First-principles data

r²SCAN gives Rh5In4Ga in P4/mmm an electronic density of states at the Fermi level N(EF) of 0.29 per eV per atom.
r2SCAN+rVV10 predicts that monoclinic C4H4O4Br2 in C2/c, No. 15 has an E_above_hull of 132 meV atom⁻¹, a crystal binding energy relative to isolated atoms of 4.55 eV per atom and a density of 2.70 g/cm³.
r²SCAN gives rhombohedral B2PSb in R3m, No. 160 (uniaxial strain ε = -1% along [11-20]) a lowest q = 0 optical phonon frequency ν_opt (minus sign if imaginary) of 86.50 1/cm.
r²SCAN gives rhombohedral strontium nitride hydride in R-3m, No. 166 an rms atomic displacement of strontium per Cartesian direction at 298 K of 0.092 Å, an rms atomic displacement of nitrogen per Cartesian direction at 298 K of 0.098 Å and an rms atomic displacement of hydrogen per Cartesian direction at 298 K of 0.185 Å.
r2SCAN+U predicts that CuFe(PO4)2 in P21/m has an E_above_hull of 90 meV atom⁻¹ and a density of 3.56 g/cm³.
r2SCAN+rVV10 gives monoclinic CsEuAsSe3 in P2_1/c, No. 14 a density of 5.35 g/cm³, a formation energy ΔEcp relative to the most competing phases of 23 meV atom⁻¹ and a crystal binding energy relative to isolated atoms of 3.68 eV per atom.
r2SCAN+U predicts that ZnNiO2 in Fd-3m has a spin-spiral stabilization energy relative to the most stable collinear configuration of 0.6 meV per magnetic atom, a spin-spiral rotation angle per unit length of 357 ° per nm, a pitch length of the magnetic spiral of 10 Å and an angular deviation δθ from collinearity for the nearest twisted spin pair in the magnetic spiral of 75 deg.
r²SCAN predicts that tetragonal scandium hafnium aluminum carbide (Sc2HfAlC) in P4/mmm, No. 123 has a volume of 17.9 Å^3/atom.
BEEF-vdW predicts that trigonal Zr3S2Se2Te2 in P-3m1, No. 164 ((0001) in-plane biaxial strain of +1%) has a calculated energy band gap of 0.00 eV.
LDA gives hexagonal CaAg2Ga3 intermetallic in P6/mmm, No. 191 a density of states within about 0.2 eV of the Fermi energy of 0.260 states/eV per atom.
r2SCAN+U predicts that orthorhombic CdCoMn2Ti2O8 in Imm2, No. 44 has a density of 5.06 g/cm³ and a formation energy ΔEcp relative to the most competing phases of 55 meV atom⁻¹.
AFQMC gives trigonal lithium strontium selenide (Li2SrSe2) in P-3m1, No. 164 a crystal binding energy relative to isolated atoms of 3.842 eV per atom.
r2SCAN+rVV10 predicts that Li3CuAt4 in I-42m has a number of 3d electrons per copper atom in filled states of 9.9, a centroid of the occupied Cu 3d PDOS (E_VBM = 0) of -0.73 eV, a number of 6p electrons per astatine atom in filled states of 5.6 and a centroid of the occupied At 6p PDOS (E_VBM = 0) of -2.31 eV.
HSE predicts that BaPd2As2 in P4/mmm has a calculated energy band gap of 0.00 eV. Measurements on it find a band gap of 0 eV (a metal, no gap).
HSE predicts that interstitial Ag diffusion in ordered Si0.5Ge0.5 (ordered zinc-blende, q = +1) has a ΔEm for three-dimensional migration of 0.45 eV.
an independent-particle absorption spectrum (r2SCAN+rVV10, shifted to G0W0's gap) predicts that tetragonal ordered Mg0.5Hg0.25Zn0.25Se in I-42m, No. 121 has a photon energy at which the absorption coefficient reaches 1 μm⁻¹ of 2.57 eV, a long-wavelength birefringence in the independent-particle approximation of 0.045, a spread in the absorption edge across light polarizations of 0.05 eV, a zero-frequency IPA refractive index n(0) of 2.34, a high-frequency dielectric constant ε∞ in the independent-particle approximation of 5.47 and a calculated optical absorption edge minus bandgap of 0.02 eV.
r²SCAN gives orthorhombic Ca2PN3 in Cmce, No. 64 (T = 300 K) an intragranular κ_lat along the a axis (grain size 100 nm) of 6.7 W m-1 K-1, a grain-interior phonon thermal conductivity parallel to b at 100 nm grain size of 4.2 W m-1 K-1 and a c-axis lattice thermal conductivity of a single 100 nm grain of 4.9 W m-1 K-1.
optB88-vdW gives cubic Au2ZnGa3 intermetallic in Pn-3m, No. 224 (remark: doubtful) a density of states within about 0.4 eV of the Fermi energy of 0.362 states/eV per atom.
HSE06+D3(BJ) gives monoclinic copper gallium selenide in Pm, No. 6 (at p = 0.5 GPa) (remark: doubtful) a calculated Eg (direct) of 0.892 eV. Experimentally, CuGaSe2 (I-42d) at ambient pressure has a band gap of 1.68 eV (bulk).
r²SCAN gives Sc3SnC in Pm-3m a density of states within about 0.4 eV of the Fermi energy of 0.445 states/eV per atom, an isotropic shear modulus μ (Hill approximation) of 87.62 GPa, a Young's modulus E in the Hill approximation of 206.6 GPa, a second-order elastic constant C11 of 234.5 GPa, a second-order elastic constant C12 of 43.81 GPa and a second-order elastic constant C44 of 82.82 GPa.
AM05 gives rhombohedral sodium lithium oxide (NaLi2O3) in R32, No. 155 a direction-averaged optical dielectric constant of 2.789, a direction-averaged n(0) of 1.670 and a refractive index difference ne − no of 0.272.
r²SCAN predicts that orthorhombic TiSn2 intermetallic in Fddd, No. 70 has an ε2^inter(3 eV) of 16 and an ε2^inter(5 eV) of 11.
r²SCAN gives tetragonal Ba4SiP in P4/mmm, No. 123 an E_f of -0.73 eV per atom.
r²SCAN predicts that Ca2Fe7O11 in C2/m has an E_above_hull of 30 meV atom⁻¹, a crystal binding energy relative to isolated atoms of 5.32 eV per atom and a density of 5.13 g/cm³.